La2CN2O2 (P-3m1, no. 164), using the Y2CN2O2 cell parameters by DD-PBE0 → theoretical energy band gap 5.89 eV
C4H12Mo5N2O16 (C2/c) by r2SCAN+U+rVV10 → minimum N–H interatomic distance 1.04 Å, minimum H–C interatomic distance 1.09 Å, minimum H–O interatomic distance 1.63 Å, minimum Mo–O interatomic distance 1.69 Å
Co3Ta (I4/mmm, no. 139) by WC (remark: doubtful: it includes the strain energy of another functional's geometry) → E − E(R-3m) 56.86 meV atom⁻¹
NbBiO4 (Cmc21, no. 36), ε_biax = -0.75% in the (001) plane by HSE06 → theoretical direct band gap 4.009 eV, strain-induced change in total energy 1.345 meV atom⁻¹, direction-averaged in-plane stress σ_ip (positive for tension) -1.865 GPa; vs expt.: NbBiO4 (P-1): optical gap = 3.36 eV (at an unstated temperature, by diffuse reflectance, on a polycrystal)
BaTaP2O8 (C2/m, no. 12) by r2SCAN → bulk modulus B_0 66 GPa
AlV4Se8 (F-43m, no. 216), (001) surface plane, 15.1 Å thin film by PBEsol+DMFT → max. long-lived d moment (PM state) 2.395 μB, maximum instantaneous local moment of a d shell 2.757 μB
ErCs3F6 (C2/m, no. 12) by r2SCAN → effective electron mass at 4° to the a* axis 0.45 mₑ, effective electron mass in the b direction 0.48 mₑ, electron effective mass in a direction tilted 4 degrees from the c axis 0.56 mₑ
ZnNb5Sb2 (I4/mcm, no. 140) by r2SCAN → average QTAIM charge of Nb 0.63 e, average QTAIM charge of Zn -0.78 e, average QTAIM charge of Sb -1.18 e